DFT results

- orthorhombic Nb₃Ru₂V₃ in Amm2, 1 + 1 superlattice: DFT (PBEsol) formation energy from the elements -0.18 eV per atom
- orthorhombic BiGaNSc₄ in Cmcm: DFT (r2SCAN) formation energy from the elements -1.07 eV per atom
- monoclinic Ca₂Cu₂Si in C2/c: PET-OMat-S (machine-learned potential) formation energy from the elements -0.30 eV per atom
- Co2FeGa in Fm-3m: r2SCAN+D3 formation energy from the elements -0.27 eV per atom; vs observed: formation enthalpy = -103.2 kJ/mol (powder, 298 K, high-temperature direct synthesis calorimetry)
- In2SnBr4 in C2/m: PET-OMat-S (machine-learned potential) formation energy from the elements -0.85 eV per atom
- cubic Co₂Mg₃Mn in Fd-3m: DFT (r2SCAN) formation energy from the elements 0.03 eV per atom
- hexagonal AgS₇SiSm₃ in P6₃: DFT (r2SCAN) formation energy from the elements -1.75 eV per atom
- monoclinic S₆TaWZr in Cm: PET-MAD-S 1.6 (machine-learned potential) (remark: doubtful: it includes the strain energy of another functional's geometry) formation energy from the elements -1.23 eV per atom
- monoclinic Rh₇Sn₃ in C2/m: DFT (r2SCAN) formation energy from the elements -0.31 eV per atom
- monoclinic CuPt₄Sn in C2/m: r2SCAN+D3(BJ) formation energy from the elements -0.24 eV per atom
- trigonal MoSe₃Te₃Zr₂ in P3m1: hybrid DFT (HSE06) (remark: doubtful: it includes the strain energy of another functional's geometry) formation energy from the elements -0.93 eV per atom
- tetragonal Mo₃PbTc₄Zr₂ in P4/mmm: DFT (PBEsol) formation energy from the elements -0.08 eV per atom